Calculated properties

r2SCAN meta-GGA predicts that CsHSO4 (caesium hydrogen sulphate) (P21/c) has a highest phonon frequency ω_max of 2988 1/cm, a highest long-wavelength LO phonon frequency ω_LO of 2988 1/cm, an average phonon frequency ⟨ω⟩ of 613 1/cm, a Debye temperature Θ_D based on the mean phonon frequency ⟨ω⟩ of 1177 K, a largest phonon band gap of 1497 1/cm and a phonon zero-point energy E_ZP of 114.1 meV atom⁻¹.
r2SCAN meta-GGA gives NaSn4(PO4)3 (R3c) an in-plane (ab) hole effective mass of 5.8 m0 and a m_h* (∥ c) of 7.9 m0.
r2SCAN meta-GGA gives nickel gallium germanide (Ni5Ga2Ge) (I4/mmm) an abs. cross section per particle volume (small sphere in water, 400–700 nm) of 22 μm²/μm³ and an abs. cross section per particle volume (small sphere in water, 700–1350 nm) of 3.9 μm²/μm³.
r2SCAN+rVV10 gives a film of A15 Cr3Si(100) on cubic CoSi2(111) a work of separation of 4.07 J m-2, a closest atomic contact across the interface of 2.30 Å and a contact potential difference Φ(film) − Φ(substrate) of -1.09 eV.
r2SCAN+SOC gives intermetallic NiPd (R-3m) a μ₀M_spin of 0.50 T.
r2SCAN meta-GGA predicts that Cs2NaRuOF5 (I4mm) has a volume of 17 A^3/atom.
PET-OMat (a learned potential that was trained on PBE), at its own relaxed structure and not DFT's gives ferruccite (sodium borofluoride) (Cmcm) a volume of 13 A^3/atom. Experiment gives it a volume of 12.11 Å³/atom (diffraction).
r2SCAN+rVV10 predicts that manganese niobium selenide (MnNbSe4) (C2/m) has an exfoliation energy of 22.8 meV/Å^2, an E_exfol/atom of 85 meV atom⁻¹, a monolayer density of states at the Fermi level of 0.37 per eV per atom, a work function of the layer of 5.33 eV and a M_tot (monolayer) of 3.88 μB per formula unit.
r2SCAN+U gives Y2AlVO6 (P21/c) a 1D u_rms(Y) at 298 K of 0.064 Å, a 1D u_rms(Al) at 298 K of 0.058 Å, a 1D u_rms(V) at 298 K of 0.054 Å and a 1D u_rms(O) at 298 K of 0.070 Å.
r2SCAN meta-GGA gives TiV4Mo5 (P4/mmm) a Ti 3d PDOS per atom integrated over occupied states of 2.8, a band center ε_3d − E_F of occupied Ti states of -1.45 eV, a V 3d PDOS per atom integrated over occupied states of 3.9, a band center ε_3d − E_F of occupied V states of -1.59 eV, a Mo 4d PDOS per atom integrated over occupied states of 5.4 and a band center ε_4d − E_F of occupied Mo states of -2.05 eV.
HSE06 hybrid DFT predicts that Ba2SbH (P4/nmm) has a theoretical smallest direct band-gap energy E_g,dir of 1.19 eV.
rev-vdW-DF2 predicts that AgNb2Br2F12 (P-1) has a volume of 17 A^3/atom.
HSE06 hybrid DFT gives the (110) surface of TiSnS4 (Imma) (5.0 Å film) a surface electron affinity χ of 4.8 eV.
r2SCAN+rVV10 and r2SCAN predicts that indium aluminum sulfide (InAlS3) (Cmc21) has a band center of the strongest IR absorption of 474 1/cm, an integrated molar absorption coefficient of the strongest IR band of 548 km/mol, an infrared intensity sum of 2152 km/mol and a maximum polar LO phonon wavenumber of 524 1/cm.
r2SCAN meta-GGA predicts that Zr6AuIn (Pm-3) has a bulk modulus of 112 GPa.
r2SCAN meta-GGA gives tantalum cobalt carbide (Ta4Co2C) (Fd-3m) a N(E_F) with SOC of 0.60 per eV per atom and a cohesive energy with SOC of 7.11 eV atom⁻¹.
r2SCAN meta-GGA gives Ca5MnS6 (C2/m) (at 300 K) an a-axis κ_ph within one 100 nm crystallite of 2.7 W/(m·K), an intragranular κ_lat along the b axis (grain size 100 nm) of 2.4 W/(m·K) and a lattice thermal conductivity κ_L of an individual 100 nm crystallite along the c axis of 2.8 W/(m·K).
r2SCAN meta-GGA gives a neutral C vacancy defect in tantalum vanadium carbide (Ta2VC3) (P-3m1) (under carbon-rich conditions) a formation energy of -0.1 eV.
GGA-PBEsol predicts that In4GaAsSb4 (R3m) (1.5 GPa) has a lowest ω_opt(Γ) (< 0 if imaginary) of 24.83 1/cm.
AFQMC on the volume (with the RPA's size correction) gives gallium tin telluride (Ga2SnTe) (I-42d) a B_0 (AFQMC) of 56.1 GPa, an AFQMC atomic volume of 29.35 A^3/atom and an AFQMC volume correction of -2.0 %.
r2SCAN meta-GGA gives Ca4(CN2)N2 (Pnma) a ΔH_f of -1.0 eV atom⁻¹.
r2SCAN+rVV10 gives lanthanum scandium telluride (La4ScTe5) (R-3m) an unscreened plasma energy of the conduction electrons of 4.38 eV, a lowest principal unscreened plasma frequency of 4.28 eV, an energy of the lowest-lying plasmon of 13.87 eV, a fraction of incident sunlight absorbed by an opaque specimen of 51 %, a luminous transmittance of a 10 nm thick film of 72 % and a hyperbolic bandwidth of 0.00 eV.
r2SCAN meta-GGA gives lithium neodymium titanium oxide (LiNdTi2O6) (Pmc21) a modulus of rigidity (G) of 72.3 GPa, an E of 185 GPa, a Poisson coefficient of 0.28, a density ρ of 5.06 g/cm^3, a bulk modulus B of 138 GPa and a universal anisotropy factor A_U of 0.45.
HSE06 hybrid DFT predicts that GaSiO3 (P-31m) has a lattice thermal conductivity (LTC) along the highest-LTC direction, HSE06-BTE, 300 K of 50.75 W/(m·K) and a HSE06 isotope effect P = κ_pure/κ_nat − 1 on the lattice thermal conductivity at 300 K of 1.3 %.